[r2SCAN0] bismuth oxyselenide (Bi2O2Se) (I4/mmm): calculated smallest valence-to-conduction band separation at the same k-point = 3.14 eV
[HSE06] As2O4V (P42/mbc): calculated smallest valence-to-conduction band separation at the same k-point = 1.90 eV
[HSE06] ClFO7Pb2Se2Ti (P21): calculated smallest valence-to-conduction band separation at the same k-point = 3.82 eV, calculated electronic band gap E_g with SOC included = 3.73 eV, calculated lowest direct bandgap including spin-orbit interaction = 3.82 eV; vs observed: band gap = 3.34 eV (monoclinic)
[HSE06] europium neptunium oxide (EuNpO3) (Pnma): calculated smallest valence-to-conduction band separation at the same k-point = 1.61 eV
[BEEF-vdW] fluorapatite (calcium fluoride phosphate): calculated smallest valence-to-conduction band separation at the same k-point = 5.79 eV
[HSE06] half-Heusler GaPtTa: calculated smallest valence-to-conduction band separation at the same k-point = 1.65 eV, calculated electronic band gap E_g with SOC included = 1.48 eV, calculated lowest direct bandgap including spin-orbit interaction = 1.60 eV
[HSE06] silver bismuth copper fluoride (AgBiCuF6) (C2/c): calculated smallest valence-to-conduction band separation at the same k-point = 3.43 eV, calculated electronic band gap E_g with SOC included = 3.36 eV
[BLYP] nickel orthosilicate spinel: calculated smallest valence-to-conduction band separation at the same k-point = 1.31 eV
[HSE06] C2H7CuNO6P2 (P21/c): calculated smallest valence-to-conduction band separation at the same k-point = 4.41 eV
[HSE06] γ-tellurium dioxide (P212121): calculated smallest valence-to-conduction band separation at the same k-point = 4.47 eV; vs observed: TeO2 (alpha-TeO2 (paratellurite), P41212): smallest direct gap = 3.79 eV (powder, diffuse reflectance spectroscopy)
[HSE06] Sm2UN4 (Pbam) (remark: 4f levels left out): calculated smallest valence-to-conduction band separation at the same k-point = 2.79 eV, calculated electronic band gap E_g with SOC included = 2.13 eV, calculated lowest direct bandgap including spin-orbit interaction = 2.39 eV
[HSE06] BaGeO8S2 (R-3m): calculated smallest valence-to-conduction band separation at the same k-point = 5.42 eV, calculated electronic band gap E_g with SOC included = 5.21 eV
[r2SCAN] O4SbTl (Cmmm): calculated smallest valence-to-conduction band separation at the same k-point = 0.34 eV, calculated electronic band gap E_g with SOC included = 0.36 eV
[MS2] CsBa2SnS4Cl (P21/c): calculated smallest valence-to-conduction band separation at the same k-point = 3.09 eV
[r2SCAN+rVV10] C12H22Br2MgN10O6 (P-1): calculated smallest valence-to-conduction band separation at the same k-point = 3.08 eV
[HSE06] ammonium squarate ((NH4)2C4O4) (C2/m): calculated smallest valence-to-conduction band separation at the same k-point = 4.50 eV, calculated electronic band gap E_g with SOC included = 4.37 eV
[HSE06] B2CrGaO6 (R-3): calculated smallest valence-to-conduction band separation at the same k-point = 5.13 eV, theoretical density = 4.62 g/cm³, E_compound − E_competing phases = 0 meV atom⁻¹
[HSE06] magnesium beryllium arsenide (MgBe2As2) (P-3m1): calculated smallest valence-to-conduction band separation at the same k-point = 3.14 eV, calculated electronic band gap E_g with SOC included = 0.84 eV, calculated lowest direct bandgap including spin-orbit interaction = 3.03 eV
[HSE06] V2O5 (C2): calculated smallest valence-to-conduction band separation at the same k-point = 2.49 eV; vs observed: V2O5 (Pmmn): smallest direct gap = 2.3 eV (powder, diffuse reflectance)
[HSE06] EuH2I2Sr (P4mm): calculated smallest valence-to-conduction band separation at the same k-point = 2.87 eV, calculated electronic band gap E_g with SOC included = 2.48 eV
[HSE06] calcium tantalum oxide (Ca4Ta2O9) (P-3c1): calculated smallest valence-to-conduction band separation at the same k-point = 6.30 eV, theoretical density = 5.47 g/cm³, E_compound − E_competing phases = -33 meV atom⁻¹
[HSE06] sodium cerium phosphide (Na2CeP2) (P-3m1): calculated smallest valence-to-conduction band separation at the same k-point = 1.77 eV, calculated electronic band gap E_g with SOC included = 1.33 eV
[HSE06+D3] GaNO2Zn2 (Cmc21): calculated smallest valence-to-conduction band separation at the same k-point = 2.70 eV, calculated electronic band gap E_g with SOC included = 2.69 eV, theoretical density = 5.92 g/cm³, E_compound − E_competing phases = 20 meV atom⁻¹
[HSE06] La5Gd3O12 (P1): calculated smallest valence-to-conduction band separation at the same k-point = 5.15 eV